First-principles data

Within r2SCAN, BaC6 (space group P6_3/mmc, No. 194) is found to have a shear modulus of 94 GPa and an E-modulus of 232 GPa.
Within r2SCAN, YPdAu (space group I4mm) is found to have a shear modulus of 35.8 GPa, an E-modulus of 96.8 GPa, a transverse contraction ratio of 0.35, a crystal density of 10.8 g/cm3, a bulk modulus under hydrostatic loading of 107 GPa and a universal anisotropy index A^U of 0.78.
SrSbAsO6 (space group P312, No. 149) was studied in r2SCAN, where its shear modulus equals 56.1 GPa, its E-modulus equals 144 GPa, its transverse contraction ratio equals 0.29, its crystal density equals 5.19 g/cm3, its bulk modulus under hydrostatic loading equals 102 GPa and its universal anisotropy index A^U equals 1.2.
Within r2SCAN, BiGaO3 (space group Pmc2_1, No. 26) is found to have a shear modulus of 57.2 GPa, an E-modulus of 145 GPa, a transverse contraction ratio of 0.27, a crystal density of 8.44 g/cm3, a bulk modulus under hydrostatic loading of 95.2 GPa and a universal anisotropy index A^U of 0.70.
SrNiAl4Si2 (space group P4/mmm, No. 123) was studied in r2SCAN, where its shear modulus equals 62.1 GPa, its E-modulus equals 152 GPa, its transverse contraction ratio equals 0.22, its crystal density equals 3.65 g/cm3, its bulk modulus under hydrostatic loading equals 91.5 GPa and its universal anisotropy index A^U equals 0.04.
SiAsSe (space group Pnna, No. 52) was studied in r²SCAN+rVV10, where its shear modulus equals 19.5 GPa, its E-modulus equals 47.9 GPa, its transverse contraction ratio equals 0.23, its crystal density equals 4.10 g/cm3, its bulk modulus under hydrostatic loading equals 23.3 GPa and its universal anisotropy index A^U equals 3.6.
Within r²SCAN+U, Ti2VO4 (space group Fdd2) is found to have a shear modulus of 85.6 GPa, an E-modulus of 221 GPa, a transverse contraction ratio of 0.29, a crystal density of 4.71 g/cm3, a bulk modulus under hydrostatic loading of 171 GPa and a universal anisotropy index A^U of 0.39.
Within r2SCAN, Pb6Lu2O9 (space group Cccm, No. 66) is found to have a shear modulus of 16 GPa and an E-modulus of 41 GPa.
Within r2SCAN, AuV2S4 (space group Imm2, No. 44) is found to have a shear modulus of 29.7 GPa, an E-modulus of 76.3 GPa, a transverse contraction ratio of 0.28, a crystal density of 5.23 g/cm3, a bulk modulus under hydrostatic loading of 57.7 GPa and a universal anisotropy index A^U of 5.0.
Within r2SCAN, SrPt4B4 (space group I4/m, No. 87) is found to have a shear modulus of 35.6 GPa, an E-modulus of 100 GPa, a transverse contraction ratio of 0.41, a crystal density of 12.2 g/cm3, a bulk modulus under hydrostatic loading of 180 GPa and a universal anisotropy index A^U of 1.1.
Within r²SCAN+U, Fe8Ti3O16 (space group I-42d) is found to have a shear modulus of 56 GPa and an E-modulus of 147 GPa.
Within r2SCAN, HfTa5N6 (space group P-62m, No. 189) is found to have a shear modulus of 191 GPa and an E-modulus of 476 GPa.
pyrochlore Lu2Mn2O7 was studied in r²SCAN+U, where its shear modulus equals 126 GPa, its E-modulus equals 317 GPa, its transverse contraction ratio equals 0.26, its crystal density equals 8.04 g/cm3, its bulk modulus under hydrostatic loading equals 216 GPa and its universal anisotropy index A^U equals 0.00.
RbBaBr3 (space group R3c, No. 161) was studied in r²SCAN+rVV10, where its shear modulus equals 4 GPa and its E-modulus equals 10 GPa.
B20 PtAl (space group P2_13, No. 198) was studied in LDA, where its shear modulus equals 83 GPa and its E-modulus equals 221 GPa.
Within r2SCAN, PdTi3Se6 (space group R-3) is found to have a shear modulus of 30.9 GPa, an E-modulus of 79.2 GPa, a transverse contraction ratio of 0.28, a crystal density of 5.80 g/cm3, a bulk modulus under hydrostatic loading of 59.1 GPa and a universal anisotropy index A^U of 0.86.
Mg3TeSe2 (space group Cmcm, No. 63) was studied in r²SCAN+rVV10, where its shear modulus equals 33 GPa and its E-modulus equals 83 GPa.
ScCr6Si6 (space group P6/mmm, No. 191) was studied in r2SCAN, where its shear modulus equals 136 GPa, its E-modulus equals 335 GPa, its transverse contraction ratio equals 0.23, its crystal density equals 5.23 g/cm3, its bulk modulus under hydrostatic loading equals 204 GPa and its universal anisotropy index A^U equals 0.12.
Within r2SCAN, LiWSbO6 (space group Pbcn, No. 60) is found to have a shear modulus of 59.7 GPa, an E-modulus of 147 GPa, a transverse contraction ratio of 0.23, a crystal density of 6.64 g/cm3, a bulk modulus under hydrostatic loading of 89.2 GPa and a universal anisotropy index A^U of 0.43.
Within r2SCAN, SrNi2Ge (space group Pmmn, No. 59) is found to have a shear modulus of 30.8 GPa, an E-modulus of 80.9 GPa, a transverse contraction ratio of 0.31, a crystal density of 6.05 g/cm3, a bulk modulus under hydrostatic loading of 70.4 GPa and a universal anisotropy index A^U of 2.1.
La2Ni2Ir (space group Immm, No. 71) was studied in r2SCAN, where its shear modulus equals 15.6 GPa, its E-modulus equals 44.6 GPa, its transverse contraction ratio equals 0.43, its crystal density equals 9.91 g/cm3, its bulk modulus under hydrostatic loading equals 98.5 GPa and its universal anisotropy index A^U equals 12.
Within r2SCAN, beta-VO(PO4) is found to have a shear modulus of 37.7 GPa, an E-modulus of 90.5 GPa, a transverse contraction ratio of 0.20, a crystal density of 3.23 g/cm3, a bulk modulus under hydrostatic loading of 40.1 GPa and a universal anisotropy index A^U of 1.9.
Ba3BP3O12 (space group Ibca, No. 73) was studied in r2SCAN, where its shear modulus equals 28.6 GPa, its E-modulus equals 75.0 GPa, its transverse contraction ratio equals 0.31, its crystal density equals 4.15 g/cm3, its bulk modulus under hydrostatic loading equals 65.5 GPa and its universal anisotropy index A^U equals 0.75. In experiments on Ba3BP3O12 (Ibca), the density is 4.17 g/cm³ (orthorhombic, calculated from X-ray cell).
Fe(IO3)3 (space group P6_3, No. 173) was studied in r2SCAN, where its shear modulus equals 18.1 GPa, its E-modulus equals 46.2 GPa, its transverse contraction ratio equals 0.27, its crystal density equals 4.93 g/cm3, its bulk modulus under hydrostatic loading equals 30.8 GPa and its universal anisotropy index A^U equals 1.4. Experiment gives it a bulk modulus of 55 GPa (synchrotron powder X-ray diffraction). Experiment gives Fe(IO3)3 (phase not stated) a density of 4.8 g/cm³ (293 K).